DFT results

According to GGA-PBEsol, LaAg (Pm$\bar{3}$m, #221) has a stiffness matrix element C44 of 23.93 GPa, a Voigt-Reuss-Hill Poisson ratio ν$_{VRH}$ of 0.389, a polycrystalline P-wave velocity of 3.156 km/s, a polycrystalline shear wave velocity of 1.347 km/s and a Θ$_D$ (elastic) of 152.2 K. When it is measured, the C44 is 20.9 GPa (270 K, elastic constant measurement) and the Debye temperature is 125 K (cubic, calorimetric).
At the LDA level, Li2AuGa (F-43m) shows a stiffness matrix element C44 of 63.00 GPa and a Voigt-Reuss-Hill Poisson ratio ν$_{VRH}$ of 0.313.
At the PET-OMat-S (machine-learned potential) level, ZrNbBSi (R3m) shows a stiffness matrix element C44 of 112.2 GPa, a Voigt-Reuss-Hill Poisson ratio ν$_{VRH}$ of 0.294, a polycrystalline P-wave velocity of 6.551 km/s, a polycrystalline shear wave velocity of 3.537 km/s and a Θ$_D$ (elastic) of 469.2 K.
At the PET-OMAD-S (machine-learned potential) level, SnSi5 (I-4m2) shows a stiffness matrix element C44 of 45.69 GPa, a Voigt-Reuss-Hill Poisson ratio ν$_{VRH}$ of 0.288, an estimated Vickers hardness (empirical correlation) of 5.711 GPa, a polycrystalline P-wave velocity of 6.253 km/s, a polycrystalline shear wave velocity of 3.414 km/s and a Θ$_D$ (elastic) of 403.9 K.